Calculated properties

DFT-r2SCAN predicts that cubic Al20LuV2 in No. 227 has a bulk modulus K of 102 GPa. DFT-r2SCAN predicts that cubic Nb2ReRu in No. 225 has a magnetization M of 0.00 μ_B/atom. r2SCAN+U predicts that triclinic Ag2Cl8TlU in No. 2 has an E_f of -1.30 eV/atom. DFT-PBEsol gives monoclinic BF16Mg6Rb in No. 12 a magnetization M of 0.00 μ_B/atom. r2SCAN+rVV10 gives rhombohedral AsPt2Te in No. 160 a free-carrier plasma energy without interband screening of 5.99 eV, a minimum unscreened plasma energy over polarizations of 4.38 eV, a lowest bulk plasmon energy of 16.01 eV, a −Re(ε)/Im(ε) at a wavelength of 633 nm of 0.64, a percentage of solar radiation absorbed by an opaque slab of 33 % and a light transmittance τv of a 10 nm layer of 25 %. DFT-HSE06 predicts that orthorhombic Cu2MgSe4Si in No. 31 (uniaxial strain ∥ [010]: +1%) has a calculated minimum direct band gap of 2.133 eV. r2SCAN+rVV10 predicts that tetragonal ditantalum silicide (112)/orthorhombic dicalcium germanide (100) (remark: this method failed a lab check: work of separation) has an ideal work of separation of 2.31 J/m^2. r2SCAN shifted to the HSE06 gap predicts that rhombohedral Li4Np3Se8Y in No. 166 has an ordinary index no at 589 nm (E ⊥ c) of 3.27 and an index of refraction along c at a wavelength of 589 nm of 2.60. DFT-r2SCAN predicts that orthorhombic Cu5Pd5Sr2 in No. 47 has a free-carrier plasma energy without interband screening of 4.08 eV, a minimum unscreened plasma energy over polarizations of 3.44 eV, a lowest bulk plasmon energy of 7.86 eV, a −Re(ε)/Im(ε) at a wavelength of 633 nm of 0.12, a percentage of solar radiation absorbed by an opaque slab of 42 % and a light transmittance τv of a 10 nm layer of 22 %. DFT-r2SCAN predicts that the 99Ru nuclear gamma resonance (NGR) spectrum of tetragonal Al5HfRu in No. 123 has a Ru isomer shift relative to Ru metal of -0.21 mm/s, a Ru Mössbauer quadrupole coupling constant e²qQ of 0.04 mm/s, a principal EFG component Vzz at the Ru site of 0.56 ×10²¹ V/m² and an asymmetry parameter η of the Ru EFG tensor of 0.00. revPBE gives trigonal barium nickel tantalate in No. 164 a V/N of 14.2 Å^3/atom. Experimentally, it has a volume of 13.53 Å³/atom (diffraction). DFT-r2SCAN gives a (111)-oriented surface of half-Heusler IrSbTi (Sb-terminated, with Ir beneath, from the bulk band edges) a surface IP of 4.89 eV. r2SCAN+U+rVV10 predicts that tetragonal FeMnS2 in No. 115 (remark: without LO-TO splitting) has a highest Γ-point phonon frequency of 312 cm⁻¹. DFT-PBEsol gives rhombohedral Pb4S7Sn3 in No. 160 a V/N of 24.8 Å^3/atom. PET-MAD-S 1.6 (machine-learned potential) predicts that monoclinic AgCa2LuTe4 in No. 10 has a lowest zone-centre optic mode frequency (negative when imaginary) of 28.65 cm⁻¹. r2SCAN+rVV10 predicts that cubic BiCs3Se3 in No. 198 has a bulk-to-shear modulus ratio of 2.07, a longitudinal wave speed cL of 2.05 km/s, a transverse sound velocity of 1.11 km/s, a Debye velocity of 1.24 km/s, a Debye temperature of 106 K and a κph,min of 0.20 W/mK. DD-RSH-CAM predicts that trigonal BiGa2O6Sc in No. 147 (in the YScGa2O6 lattice) has a calculated minimum direct band gap of 4.611 eV. DFT-HSE06 gives tetragonal EuNa2O4Si in No. 121 a calculated electronic band gap of 2.85 eV. DFT-r2SCAN predicts that rhombohedral O9Ra3Tc2 in No. 166 has a Tc–O nearest-neighbor distance of 1.81 Å and a Ra–O nearest-neighbor distance of 2.83 Å. MACE-MPA-0 (machine-learned potential) gives orthorhombic AlNi4Y in No. 65 a lowest zone-centre optic mode frequency (negative when imaginary) of 101.4 cm⁻¹. r2SCAN+U+rVV10 gives orthorhombic MnO4Sb in No. 65 a V/N of 11.3 Å^3/atom. r2SCAN+rVV10 predicts that Ca3LaTe4 in I4/mmm has an E_f of -1.87 eV/atom. DFT-r2SCAN predicts that monoclinic Pd2PtSb4 in No. 12 has a Pd–Sb nearest-neighbor distance of 2.64 Å and a Pt–Sb nearest-neighbor distance of 2.71 Å. DFT-r2SCAN predicts that orthorhombic OSc6 in No. 62 has a relative change in magnetic moment per unit volumetric strain, (dM/M)/(dV/V) of 0.85 and a bulk modulus of elasticity of 71.4 GPa. DFT-r2SCAN predicts that tetragonal Ga3Ti2 in No. 83 has a reflectivity at 450 nm of 50 %, a reflectivity at 550 nm of 49 %, a reflectivity at 633 nm of 51 % and a reflectivity at 650 nm of 52 %. DFT (LDA) predicts that KSbS2 in C2/c has a calculated minimum direct band gap of 1.536 eV. As measured, it has a band gap of 1.67 eV (polycrystal, 300 K, database entry flagged as not calculated). DFT-HSE06 gives trigonal cesium hexafluorohafnate in No. 164 a calculated electronic band gap of 9.58 eV. r2SCAN+U gives orthorhombic NiO4SiZn in No. 63 a number of 2p electrons per oxygen atom in filled states of 5.2 and an occupied O 2p band center relative to the valence band maximum of -3.32 eV. DFT-r2SCAN predicts that KBiS2 in P-3m1 has a lowest zone-centre optic mode frequency (negative when imaginary) of 53.68 cm⁻¹, a mean high-frequency relative permittivity of 6.915, a directionally averaged long-wavelength refractive index of 2.630 and a birefringence n∥ − n⊥ relative to the optic axis of -0.764. DFT-r2SCAN gives RbK2ScV2O8 in P-3m1 a V/N of 15.5 Å^3/atom. r2SCAN+U predicts that monoclinic CoF6Sr2 in No. 14 has a local magnetic moment on Co of 2.61 μ_B. r2SCAN+U+rVV10 gives monoclinic Cl5MnSrTl in No. 15 a Curie-Weiss temperature θCW of -1.1 K.